Computed values

TPSS predicts that Mg3ZnCd2Te6 (P31m, trigonal) (remark: doubtful: it includes the strain energy of another functional's geometry) has a formation energy from the elements of -0.66 eV atom⁻¹.

r2SCAN meta-GGA predicts that ThMg16Al12 (I-43m, cubic) has a density ρ of 2.71 g/cm3, an energy above the convex hull of competing phases of 15 meV per atom, a cohesive energy (E_coh) of 2.70 eV atom⁻¹ and an electronic DOS g(E_F) of 0.44 per eV per atom.

r2SCAN+D4 predicts that Lu7Te8I5 (Cm, monoclinic) has a net magnetization of 0.00 Bohr magnetons per atom.

PET-OMat-S (machine-learned potential) predicts that AlBAs2 (R3m, rhombohedral) (at 15 GPa) has a V/N of 16.3 Å3/atom.

r2SCAN+rVV10, averaged at 300 K gives ZrSe2S (P21/m, monoclinic) an average hole effective mass of 1.38 m₀.

DFT (PBEsol) predicts that CaSn2Sb2 (P-3m1, trigonal) has a lowest ω_opt(Γ) (< 0 if imaginary) of 36.92 1/cm.

r2SCAN+rVV10 predicts that CdUO4 (Cmmm) has a formation energy from the elements of -2.68 eV atom⁻¹.

Measurements on Li3Sb (Fm-3m) find a smallest direct gap of 3.1 eV (film, optical). HSE06@PBE gives Li3Sb (Fm-3m) (-0.5% uniaxial strain along [111]) a computed direct gap E_g,dir of 3.053 eV.